Calculations on Ac1 Li1 Np1 O5 [C2/c, no. 15] with HSE06 yield a computed direct band gap of 3.90 eV.
With r²SCAN+rVV10, we obtain for C20H18Br2O4 [P-1, no. 2] a V/N of 10.3 Å3/atom. Measurements on it find a volume of 10.47 Å³/atom (100 K, diffraction).
With r²SCAN+rVV10, we obtain for a-SiAlOxNy (Si:Al = 70:30, O:N = 65:35) (remark: a learned potential made the glass) a volumetric mass density of 2.82 g/cm3.
Calculations on CsAgZnS2 [Cmme] with r²SCAN+rVV10 yield a S quadrupolar coupling magnitude of 4.98 MHz and a highest nuclear quadrupole resonance frequency of sulfur of 2.49 MHz.
With HSEsol, we obtain for B2 TmZn a ΔEf of -0.38 eV/atom.
With r²SCAN, we obtain for Bi14 Br16 Pd1 [P-1, no. 2] a bandgap (r2SCAN, SOC not included) of 1.27 eV.
Calculations on Ba1 Mo1 O6 Sr1 Zn1 [F-43m, no. 216] with PBEsol (remark: without LO-TO splitting) yield a highest phonon wavenumber at q = 0 (without LO–TO splitting) of 801 cm-1.
Calculations on Be1 Cd1 Te2 [Pna2_1, no. 33] with r²SCAN+rVV10 yield a computed smallest direct gap including spin–orbit coupling (SOC) of 2.02 eV.
Calculations on Mo1 Ru7 [P-6m2, no. 187] with r²SCAN yield an average on-site force constant of Mo of 217 N/m and an average on-site force constant of Ru of 233 N/m.
With PBEsol, we obtain for wolframite-type nickel molybdate ((001) biaxial strain, ε∥ = -3%, ε⊥ = 0) a largest on-site spin moment of 1.365 Bohr magnetons, a strain-induced change in total energy of 24.78 meV atom⁻¹ and a direction-averaged in-plane stress σip (positive for tension) of -13.26 GPa. In experiments on unstrained NiMoO4 (C2/m), the ordered moment is 1.62 μB (for Ni, 1.5 K, neutron powder diffraction).
With HSE06, we obtain for Ba1 F6 V1 [R-3m, no. 166] a magnetic moment per atom of 0.12 Bohr magnetons per atom.
Calculations on Np1 O6 V2 [C2/m, no. 12] with r²SCAN+U yield a hull distance of 13 meV atom⁻¹ and a crystal density of 6.82 g/cm3.
Calculations on Ag25Bi3O18 [P-3] with r²SCAN shifted to the HSE06 gap yield a computed onset–gap separation (E_onset − E_gap) of 0.12 eV, a lowest photon energy with direct absorption coefficient α_dir ≥ 10 μm⁻¹ of 2.87 eV, a 589 nm absorption coefficient due to k-conserving transitions of 8.6 per μm and a theoretical maximum power conversion efficiency of a 0.5 μm thick solar cell from direct absorption of 29.1 %.
Calculations on Bi1 La2 O2 [Ibam, no. 72] (temperature: 300, bands: hse06, doping: 20) with Boltzmann transport with scattering in proportion to the density of states (r²SCAN's bands fitted to HSE06's, with spin-orbit coupling) yield an n-type Seebeck coefficient S (n = 10²⁰ cm⁻³, T = 300 K, scattering rate ∝ DOS) of -50 μV/K and a thermoelectric power for 10²⁰ holes/cm³ at 300 K in the DOS scattering model of 133 μV/K.
With r²SCAN, we obtain for Cu1 Ni4 Y1 [Cmmm, no. 65] a V/N of 13.4 Å3/atom.
Calculations on In1 Mg2 Zn1 [I4/mmm, no. 139] with r²SCAN yield an avg. Bader vol. (Mg) of 7.4 Å^3, an avg. Bader vol. (Zn) of 27.9 Å^3 and an avg. Bader vol. (In) of 37.5 Å^3.
Calculations on Nb1 S2 Se2 Sn1 [P-6m2, no. 187] (P = 2 GPa) with LDA yield a lowest Γ-point phonon frequency excluding acoustic modes (imaginary reported as negative) of 45.56 cm-1.
With r²SCAN, we obtain for Sc1 Tc2 [I4/mmm, no. 139] a V/N of 16.0 Å3/atom.
Calculations on YTe2 [P4/nmm] with r²SCAN+rVV10 yield an incompressibility of 65 GPa.
Calculations on NaReO3 [P4/mbm] with HSE06 (remark: the magnetic order is undecided) yield a magnetic moment per atom of 0.03 Bohr magnetons per atom.
With r²SCAN, we obtain for Hf1 In5 [Cmmm, no. 65] a ΔEf of -0.02 eV/atom.
With r²SCAN, we obtain for Au3 Na5 [I4/mcm, no. 140] a resistivity–mean free path product along the worst axis of 29.2 ×10⁻¹⁶ Ω m².
Calculations on monoclinic cerium disulfide with r²SCAN yield a ΔEf of -2.06 eV/atom. Experimentally, CeS2 (phase not stated) has a formation enthalpy of -153.9 kcal/mol (298 K).
Calculations on Ag1 Mn1 Te4 [C2/m, no. 12] with r²SCAN+rVV10 yield a magnetic moment per atom of 0.62 Bohr magnetons per atom.
With r²SCAN, we obtain for Ga4 O8 Si1 [C2/m, no. 12] an incompressibility of 186 GPa.
With r²SCAN, we obtain for La2 Pd9 Ti1 [P4/mmm, no. 123] an elastic tensor component C11 of 202 GPa, an elastic tensor component C12 of 103 GPa, an elastic tensor component C13 of 103 GPa, an elastic tensor component C33 of 200 GPa, an elastic tensor component C44 of 57.1 GPa and an elastic tensor component C66 of 62.7 GPa.
With r²SCAN, we obtain for Ba2Ir5B4 [Fmmm] (remark: metallic, and in good metals electrons carry most of the heat) a Pugh's ratio B/G of 1.80, a speed of sound (longitudinal) of 4.96 km s⁻¹, a transverse sound velocity of 2.80 km s⁻¹, a vm of 3.11 km s⁻¹, a θ_Debye of 374 K and a minimum lattice thermal conductivity of 0.96 W m⁻¹ K⁻¹.
With r²SCAN+rVV10, we obtain for the Pt (111)/Zr-terminated CaZrO3 (010) interface an interlayer distance at the interface of 2.12 Å.
With r²SCAN, we obtain for HfPt3Al [C2/m] a real relative permittivity (n² − k²) at 633 nm of 2.2 and an ε2 at 633 nm of 20.
Calculations on C on Ga's site next to interstitial N in wurtzite GaN [P63mc] with r²SCAN yield a (3+/2+) charge transition level above the VBM of 0.04 eV, a (2+/1+) charge transition level above the VBM of 0.44 eV and a (1+/0) charge transition level above the VBM of 0.82 eV.
Calculations on F6 Fe1 Fr2 Rb1 [Fm-3m, no. 225] with r²SCAN+U yield a 300 K effective density of valence-band states NV of 1.1e+21 cm⁻³, a separation of the two highest valence bands in the VBM spin channel of 0.00 eV and an energy distance to the opposite-spin VBM of 0.98 eV.
With r²SCAN, we obtain for Ni2CoSi [P4/mmm] a largest sphere-integrated spin magnetisation of 1.13 Bohr magnetons.